Simulation summary

Q: What does r2SCAN+rVV10 with HSE06 band edges give for a PtIn2(110) [Fm-3m] contact on AlO2H(100) [Pnma] (remark: this method failed a lab check: a barrier's change between two metals on one substrate)?
A: The electron barrier is 4.03 eV and the hole barrier is 3.82 eV.

Q: What does r²SCAN give for tetragonal GdRu2Ge2 (#139)?
A: The magnetic moment is 1.44 μB per atom.
In the lab, it shows a saturation moment per atom of 1.4 μB (in a saturating field, 2 K, vibrating-sample magnetometry).

Task: estimate the r²SCAN result for Rh10GeAs4 (R-3m).
Answer: colour CIELAB (L*) 76, colour CIELAB (a*) -7, colour CIELAB (b*) 8 and colour CIELAB (C*) 11

Q: What does r²SCAN give for tetragonal Th2Pt3CuAl4 (#115)?
A: The states at the Fermi level per eV per atom of its element (Th 6d) is 1.01, the states at the Fermi level per eV per atom of its element (Th 5f) is 0.25, the states at the Fermi level per eV per atom of its element (Pt 5d) is 0.24, the states at the Fermi level per eV per atom of its element (Cu 3d) is 0.12 and the states at the Fermi level per eV per atom of its element (Al 3p) is 0.49.

Task: estimate the r²SCAN result for tetragonal MnFe2Rh9 (#123).
Answer: resistivity times mean free path along worst axis 10.9 ×10⁻¹⁶ Ω m² and spin polarisation of current 14 %

Task: estimate the r2SCAN+rVV10 result for Fddd RuGa2(111) on R-3m Ba3V2O8(01-12).
Answer: work of separation 0.91 J/m², shortest distance across 1.88 Å and interface dipole 1.96 eV

Q: What does N12 give for hexagonal Pb2CGe (#186)?
A: The lowest optical phonon at the zone centre (negative if imaginary) is 23.66 cm⁻¹.

Q: What does HSE give for orthorhombic Sr3Sn2O7 (#63)?
A: The lattice constant a is 20.48 Å, the lattice constant b is 5.792 Å and the lattice constant c is 5.719 Å.
When it is measured, a = 20.688, b = 5.736, c = 5.71 Å (diffraction, on the paper's own axes).

Task: estimate the r²SCAN result for hexagonal Ca6RhGa2 (#189) (remark: metallic, and in good metals electrons carry most of the heat).
Answer: bulk over shear modulus 1.94, longitudinal sound speed 4.34 km/s, transverse sound speed 2.40 km/s, mean sound speed 2.67 km/s, Debye temperature 262 K and minimum lattice thermal conductivity 0.55 W/(m K)

Task: estimate the r2SCAN+rVV10 result for Sr6NiRh (C2/m).
Answer: elastic constant (C46) -0.3 GPa

Q: What does r2SCAN+SOC give for rhombohedral Sc4Co2Rh (#166)?
A: The orbital moments (spins along a, Rh) is 0.005 μB, the orbital moments (spins along [0.50 1 0.27], Co) is 0.037 μB and the orbital moments (spins along [0.50 1 0.27], Rh) is 0.005 μB.

Task: estimate the r2SCAN+D3(BJ)-ATM+SOC result for CaRh3GaGe (P-6m2).
Answer: theoretical band gap 0.00 eV